Q: What does PET-OMat-S (machine-learned potential) give for Fe1 N1 Zr2 [No. 194] (remark: without LO-TO splitting)?
A: The highest zone-center phonon frequency is 453 cm⁻¹.

Q: What does DFT-PBEsol give for Au2In2SeS3 [Cm] (remark: without LO-TO splitting)?
A: The highest zone-center phonon frequency is 337 cm⁻¹.

Task: estimate the SevenNet-0 (machine-learned potential) result for Pt5 W1 [No. 189] (remark: without LO-TO splitting).
Answer: highest zone-center phonon frequency 128 cm⁻¹

Q: What does r2SCAN+rVV10 give for C8H7BrO [No. 9] (remark: without LO-TO splitting)?
A: The highest zone-center phonon frequency is 3203 cm⁻¹.

Task: estimate the DFT (r2SCAN) result for BaHBrCl [Pm] (at 4 GPa) (remark: without LO-TO splitting).
Answer: highest zone-center phonon frequency 4391 cm⁻¹

Q: What does DFT (r2SCAN) give for half-Heusler MgCuSb [No. 216] (remark: without LO-TO splitting)?
A: The highest zone-center phonon frequency is 213 cm⁻¹.

Q: What does PET-OMat-S (machine-learned potential) give for Ir3Au [R-3m] (remark: without LO-TO splitting)?
A: The highest zone-center phonon frequency is 194 cm⁻¹.

Task: estimate the PET-OMat-S (machine-learned potential) result for Fe2 Sn1 Zr1 [No. 225] (remark: without LO-TO splitting).
Answer: highest zone-center phonon frequency 227 cm⁻¹

Task: estimate the SevenNet-0 (machine-learned potential) result for Ir1 Rh1 V1 [No. 194] (remark: without LO-TO splitting).
Answer: highest zone-center phonon frequency 201 cm⁻¹

Q: What does Stillinger-Weber (force field) give for Hg3Zn3Se4Te2 [Cm] (at 2 GPa) (remark: without LO-TO splitting)?
A: The highest zone-center phonon frequency is 309 cm⁻¹.

Q: What does r2SCAN+U give for Mo2 O7 Sm2 [No. 88] (remark: without LO-TO splitting)?
A: The highest zone-center phonon frequency is 717 cm⁻¹.

Task: estimate the DFT-PBEsol result for CuGePS [R3m] (remark: without LO-TO splitting).
Answer: highest zone-center phonon frequency 399 cm⁻¹

Task: estimate the DFT-PBEsol result for Al3 In1 N8 Sc4 [No. 160] (remark: without LO-TO splitting).
Answer: highest zone-center phonon frequency 718 cm⁻¹

Task: estimate the DFT (r2SCAN) result for Ag1 La1 [No. 221] (lattice fixed to that of LaIn) (remark: without LO-TO splitting).
Answer: highest zone-center phonon frequency 72 cm⁻¹

Q: What does MACE-MPA-0 (machine-learned potential) give for Au1 Cu3 Dy1 In1 [No. 160] (remark: without LO-TO splitting)?
A: The highest zone-center phonon frequency is 231 cm⁻¹.

Q: What does DFT (r2SCAN) give for Cu2 Ni7 [No. 162] (remark: without LO-TO splitting)?
A: The highest zone-center phonon frequency is 271 cm⁻¹.

Q: What does WC give for ferroelectric LN (remark: without LO-TO splitting)?
A: The highest zone-center phonon frequency is 874 cm⁻¹.
Experiment gives LiNbO3 (R-3) a highest zone-centre phonon of 738 cm⁻¹ (powder, Raman scattering).

Q: What does rVV10 give for α-tetrafluoromethane (remark: without LO-TO splitting)?
A: The highest zone-center phonon frequency is 1207 cm⁻¹.

Task: estimate the r2SCAN+U result for Ca1 Co3 O12 V4 [No. 1] (remark: without LO-TO splitting).
Answer: highest zone-center phonon frequency 732 cm⁻¹

Task: estimate the DFT-PBEsol result for Al3 As2 In1 N2 [No. 156] (lattice fixed to that of GaAl3N2As2) (remark: without LO-TO splitting).
Answer: highest zone-center phonon frequency 711 cm⁻¹

Task: estimate the PET-OMat-S+D3(BJ) (machine-learned potential) result for Be1 Hg1 S5 Zn3 [No. 160] (remark: without LO-TO splitting).
Answer: highest zone-center phonon frequency 605 cm⁻¹

Q: What does MACE-MPA-0 (machine-learned potential) give for thortveitite-type indium digermanate [No. 12] (remark: doubtful: the result may have an error that comes from the set-up or the analysis; without LO-TO splitting)?
A: The highest zone-center phonon frequency is 915 cm⁻¹.

Task: estimate the HSE06+D3 result for Al1 Cl2 Cr1 O2 [No. 25] (remark: without LO-TO splitting).
Answer: highest zone-center phonon frequency 710 cm⁻¹

Task: estimate the vdW-DF3-opt1 result for FeSi2 [P4/mmm] (-2% uniaxial strain along [001]) (remark: without LO-TO splitting).
Answer: highest zone-center phonon frequency 584 cm⁻¹

Task: estimate the r2SCAN+rVV10 result for Ag1 In3 Sb2 Te2 [No. 115] (remark: without LO-TO splitting).
Answer: highest zone-center phonon frequency 184 cm⁻¹

Task: estimate the DFT (r2SCAN) result for C1 Hf2 [No. 166] (remark: without LO-TO splitting).
Answer: highest zone-center phonon frequency 599 cm⁻¹

Task: estimate the DFT-PBEsol result for Co1 Hf2 P1 [No. 38] (remark: without LO-TO splitting).
Answer: highest zone-center phonon frequency 372 cm⁻¹

Q: What does DFT-PBEsol give for CdTiO3 [R3c] (remark: without LO-TO splitting)?
A: The highest zone-center phonon frequency is 773 cm⁻¹.
Measurements on CdTiO3 (R-3) find a highest zone-centre phonon of 694 cm⁻¹ (powder, Raman spectroscopy).

Q: What does MACE-MPA-0 (machine-learned potential) give for Ge1 O1 Pb3 [No. 74] (remark: without LO-TO splitting)?
A: The highest zone-center phonon frequency is 266 cm⁻¹.

Q: What does r2SCANh give for zinc-blende ZnTe (remark: without LO-TO splitting)?
A: The highest zone-center phonon frequency is 177 cm⁻¹.
In the lab, it shows a highest zone-centre phonon of 177 cm⁻¹ (zinc blende, single crystal, 300 K, off-resonance Raman).

Q: What does DFT (r2SCAN) give for Al2 Cs3 F9 [No. 194] (remark: without LO-TO splitting)?
A: The highest zone-center phonon frequency is 678 cm⁻¹.

Q: What does DFT (r2SCAN) give for CsAcSe2 [P63/mmc] (+1.6% biaxial strain in the (11-20) plane, other dimensions held) (remark: without LO-TO splitting)?
A: The highest zone-center phonon frequency is 164 cm⁻¹.